First-principles data

r2SCAN run on CuAu-type NbIr, ε_[001] = -2%, uniaxial finished: atomic volume = 16 Å^3/atom [lab value: unstrained NbIr (P4/mmm): volume = 15.68 Å³/atom (diffraction)]
r2SCAN run on Pd3Au2Sb [Cmmm] finished: shear modulus μ = 19.6 GPa, Young's modulus = 56.2 GPa, negative ratio of transverse to axial strain = 0.43, calculated density = 13.7 g/cm^3, bulk modulus B = 131 GPa, universal anisotropy index A^U = 11
r2SCAN with HSE06 band edges run on 4H-AlN, P_{N} defect, lattice site 2a (0 0 0.31), growth environment most favourable for its incorporation finished: defect formation energy at mid-gap = 2.71 eV
r2SCAN+U run on olivine-type MgCoSiO₄ finished: MFP above which phonons contribute half of κL at room temperature from the Boltzmann transport equation with r²SCAN+U = 23.5 nm, r2SCAN+U BTE 4ph share of heat-carrying phonon scattering at room temperature = 6.1 %
PBEsol+DMFT run on Na2LiNiH6 [Fm-3m] finished: long-time d-shell moment in the paramagnet (maximum over sites) = 0.135 μB, largest instantaneous d-shell magnetic moment = 1.006 μB, quasiparticle mass enhancement = 1.152
PBEsol+DMFT at 600 K, paramagnetic run on perovskite Mn₂CrSbO₆ finished: maximum instantaneous local moment along a single axis (DMFT) = 4.87 μB, largest long-time local moment (z component, paramagnetic DMFT) = 4.86 μB, DMFT band gap in the paramagnetic phase = 2.59 eV
r2SCAN run on Cr₄Rh₃Pt [Pmma, No. 51] finished: E_f = -0.2 eV per atom
r2SCAN run on beta-Ga2O3 [C2/m], Be on Ga's site next to N on O's site finished: pairing energy (energy released on pairing) for Be_{Ga}′ + N_{O}× ⇌ (Be_{Ga}-N_{O})′ = -0.12 eV, pairing energy (energy released on pairing) for Be_{Ga}′ + N_{O}′ ⇌ (Be_{Ga}-N_{O})′′ = -0.94 eV
r2SCAN and r2SCAN+rVV10 run on RbBSe₃ [P2₁/c, No. 14] finished: electronic dielectric constant = 4.62, ε0 − ε∞ = 2.78, refractive index n = 2.15, birefringence = 0.439, electronic zero-frequency reflectivity R(0) = 0.133, electronic polarizability = 17.3 Å³ per formula unit
HSE06 run on wurtzite GaN [P63mc], In on Ga's site next to In on Ga's site finished: pairing energy (energy released on pairing) for Fermi energy at the valence band edge = -0.06 eV, pairing energy (energy released on pairing) for Fermi energy at mid-gap = -0.06 eV, pairing energy (energy released on pairing) for Fermi energy at the conduction band edge = -0.06 eV, pairing energy (energy released on pairing) for neutral pair from neutral constituents = -0.06 eV
r2SCAN + SOC run on AlTi₂Te₄ [C2/m, No. 12] finished: total spin magnetisation (μ₀M_spin) = 0.18 T
r2SCAN0 run on almandine (Fe₃Al₂Si₃O₁₂) finished: atomic volume = 9 Å^3/atom [lab value: volume = 9.54 Å³/atom (100 K, diffraction)]
r2SCAN run on Na₂SO₃ [P3̄, No. 147] finished: convex hull distance ΔE_hull = 69 meV/atom, cohesive energy Ec = 4.08 eV per atom, calculated density = 2.69 g/cm^3 [lab value: cohesive energy = 2364 kJ/mol (298 K), density = 2.63 g/cm³ (printed as specific gravity)]
r2SCAN run on Pd₂Pt₈Cu [C2/m, No. 12] finished: unsigned quadrupole coupling constant (QCC) of Cu = 7.61 MHz, highest nuclear quadrupole resonance frequency of copper = 4.27 MHz
rev-vdW-DF2 run on C40 TaSi₂ finished: total magnetic moment per atom = 0.0 μB per atom
r2SCAN run on RuZn₂Ga [P2₁/m, No. 11] finished: intensity reflection coefficient at 450 nm = 43 %, intensity reflection coefficient at 550 nm = 47 %, intensity reflection coefficient at 633 nm = 50 %, intensity reflection coefficient at 650 nm = 50 %
r2SCAN run on Ba₃IrO₇ [P4/mbm, No. 127] finished: plasma frequency ωp = 0.85 eV, vF,rms = 1.10 ×10⁵ m/s, figure of merit ρ0λ = 82.7 ×10⁻¹⁶ Ω m², minimum plasma energy ħω_p = 0.81 eV, largest principal plasma frequency = 0.86 eV, resistivity–mean free path product along the best axis = 80.5 ×10⁻¹⁶ Ω m²
r2SCAN+D4 run on Ti₂GeTe₂ [P3̄c1, No. 165] finished: calculated density = 5.88 g/cm^3, energy relative to competing phases = 54 meV/atom, total density of states (TDOS) at EF = 0.34 per eV per atom
r2SCAN run on BaCu₂SnS₄ [P3₁21, No. 152] finished: shear modulus μ = 28 GPa, Young's modulus = 72 GPa
r2SCAN+rVV10 run on CuGaICl₃ [P1, No. 1] finished: hole mass along an axis tilted 6° from [11̄0] = 2.6 m₀, hole effective mass mh* at 11° from the (001) normal = 9.0 m₀, hole mass along an axis tilted 12° from [110] = 30 m₀
r2SCAN+U run on KTl₂CrF₆ [Fm3̄m, No. 225] finished: atomic volume = 17 Å^3/atom
PET-MAD-S 1.6 (machine-learned potential) run on Na₂BeGeS₄ [I4̄, No. 82] finished: atomic volume = 21 Å^3/atom
r2SCAN run on Ta3NbAu [P-1] finished: ρλ along the worst axis = 16.8 ×10⁻¹⁶ Ω m²
HSE06 run on SrSiO₃ [Pm3̄m, No. 221], Co_{Sr} defect finished: ε(+/0) − Ev = 0.44 eV, Ec − ε(+/0) = 4.27 eV, ε(0/-) − Ev = 4.16 eV, Ec − ε(0/-) = 0.55 eV